Calculated properties

formula & symmetry & theory & cell volume per atom [Å3/atom] & experiment \\
\hline
KCuP & P6$_3$/mmc & r2SCAN & 22.6 & - \\
NaFeW$_2$O$_8$ & P2/c & r2SCAN+U & 11.8 & - \\
ZrTa$_2$C$_3$ & P$\bar{3}$m1 & r2SCAN & 11.7 & - \\
Cd2GeO4 & I4/mmm & HSE06 & 11.4 & Cd2GeO4 (Pnma): volume 13.54 Å³/atom (diffraction) \\
LaRuSi$_2$ & P2$_1$/m & r2SCAN & 19.1 & - \\
CdIn & Fd-3m & PBEsol & 23.8 & - \\
PtZnSi & Pnma & r2SCAN & 14.8 & - \\
BaY2PdO5 & P4/mbm & r2SCAN+rVV10 & 13.7 & volume 13.78 Å³/atom (diffraction) \\